Formula; Symmetry; System; Theory; Calculated Eg (direct) [eV]; observed
orthorhombic tridymite (SiO2); C2221; -1% biaxial strain parallel to (001); TM; 5.576; unstrained SiO2 (P42/mnm): optical gap 8.75 eV (single crystal, 290 K, optical absorption threshold)